First-principles data

| Compound | Symmetry | Case | experimental value | Functional | Remark | Result |
|---|---|---|---|---|---|---|
| Ni2Th5Sb4Te4 | I-4 | - | - | r2SCAN+rVV10 | - | mass per unit volume 8.87 g/cc; energy relative to competing phases 123 meV per atom; crystal binding energy relative to isolated atoms 5.26 eV atom⁻¹ |
| C4H4AgF4N2NbO | Cmce | - | - | r2SCAN+rVV10 | - | avg. Bader charge (Ag) 0.71 e; avg. Bader charge (Nb) 3.03 e; avg. Bader charge (C) 0.55 e; avg. Bader charge (O) -1.13 e; avg. Bader charge (N) -1.28 e; avg. Bader charge (H) 0.15 e |
| BeAl2O4(101) covered by In(101) | - | - | - | r2SCAN+rVV10 | this method failed a lab check: a work of adhesion's change between two substrates | interface separation energy 0.70 J/m2; min(W_sep, 2γ_metal) 0.70 J/m2; contact angle 70 ° |
| Sn4Zn4La3 | Immm | - | - | r²SCAN | - | real part of the dielectric function at 633 nm 5.1; ε″(633 nm) 20 |
| Al7Ag5Ba | Imm2 | - | - | r²SCAN | - | resistivity–mean free path product along the worst axis 22.1 ×10⁻¹⁶ Ω m² |
| MgCd3S4 | P-43m | - | - | HSE | - | theoretical smallest direct band-gap energy Eg,dir 2.70 eV; theoretical band-gap energy (incl. SOC) 2.68 eV |
| In3AgAs2Se2 | P-4m2 | - | - | r2SCAN+rVV10 | - | shear modulus G 18 GPa; tensile modulus 50 GPa |
| CaCu2SiTe4 | Fmm2 | - | - | GGA-PBEsol | - | mean atomic volume 29 Å³ per atom |
| HgMgS2 | P3m1 | conduction electrons | - | r2SCAN + SOC | - | max. power factor/τ (T = 300 K) 1.6 ×10¹⁰ W/(m K² s); max. power factor/τ (T = 600 K) 4.3 ×10¹⁰ W/(m K² s); max. power factor/τ (T = 900 K) 7.7 ×10¹⁰ W/(m K² s) |
| Al6P3AsSb2 | P3m1 | uniaxial strain ∥ [0001]: +1%, transverse dimensions constant | - | mBEEF | - | theoretical band gap 0.7 eV |
| Rh2VMn | P4/mmm | (3,3) superlattice | - | MACE-MPA-0 (machine-learned potential) | not the ground state | mean atomic volume 14 Å³ per atom |
| Bi2ZnB2O7 | Pba2 | - | a = 10.823, b = 11.016, c = 4.884 Å (293 K, diffraction, on the paper's own axes) | BLYP | - | a-axis length 11.087 Å; b-axis lattice constant 11.286 Å; c 5.008 Å |